CsInS2 (R-3m) by r²SCAN+rVV10 → volume per atom 26.5 Å^3/atom
Ga₃MoO₆ (#8) by r²SCAN+U → volume per atom 11.2 Å^3/atom
platinum (Pt) (#225), +1.5% uniaxial strain along [110] by MACE-MPA-0 (machine-learned potential) → volume per atom 15.8 Å^3/atom; vs measured: unstrained Pt (Fm-3m): volume = 15.08 Å³/atom (diffraction)
MoSiO4 (P-1) by r²SCAN → volume per atom 9.9 Å^3/atom
Li₂AuGa (#216) by optB88-vdW → volume per atom 15.2 Å^3/atom; vs measured: volume = 14.81 Å³/atom (diffraction)
TaHfC2 (P-3m1) by r²SCAN → volume per atom 12.4 Å^3/atom
CoAgCu2 (R3m) by PBEsol → volume per atom 12.6 Å^3/atom
Nb12AlSiSb2 (Fm-3) by r²SCAN → volume per atom 17.8 Å^3/atom
Nb₅Sb₂Te₂ (#12) by r²SCAN → volume per atom 21.9 Å^3/atom
zinc-blende indium phosphide, at 6 GPa by GFN1-xTB (tight binding) → volume per atom 24.8 Å^3/atom; vs measured: InP (F-43m) at ambient pressure: volume = 25.27 Å³/atom (diffraction)
OsSi (Pm-3m) by PBEsol → volume per atom 12.7 Å^3/atom; vs measured: OsSi (P213): volume = 13.22 Å³/atom (diffraction)
BaCrO₂ (#123) by r²SCAN → volume per atom 15.5 Å^3/atom
Pt3Au (Pm-3m) by PBEsol → volume per atom 15.5 Å^3/atom
Cd₂BiI (#166) by r²SCAN → volume per atom 38.6 Å^3/atom
Cr6Re5C7 (P-6m2) by r²SCAN → volume per atom 9.9 Å^3/atom
SrB2 (P6/mmm) by PBE → volume per atom 14.0 Å^3/atom
NiAs-type rhodium monotelluride by PET-OMAD-S (machine-learned potential) → volume per atom 19.7 Å^3/atom; vs measured: volume = 19.51 Å³/atom (diffraction)
CuPt-type InAlP₂ by GFN1-xTB (tight binding) → volume per atom 23.8 Å^3/atom
BePO₃F (#4) by r²SCAN+rVV10 → volume per atom 11.1 Å^3/atom
ScNbNi2P16 (P312) by r²SCAN → volume per atom 15.8 Å^3/atom
VTaNbC₃ (#107) by PET-OMAD-S (machine-learned potential) → volume per atom 10.4 Å^3/atom
K₂Sn₂O₃ (#155) by r²SCAN → volume per atom 21.3 Å^3/atom; vs measured: K2Sn2O3 (R-3m): volume = 21.28 Å³/atom (diffraction)
boron nitride (BN) (#42), +0.5% biaxial strain in the (010) plane by GFN1-xTB (tight binding) → volume per atom 9.4 Å^3/atom; vs measured: unstrained BN (F-43m): volume = 5.91 Å³/atom (diffraction)
Mg₃ZnS₄ (#215) by PET-OMAD-S (machine-learned potential) → volume per atom 21.7 Å^3/atom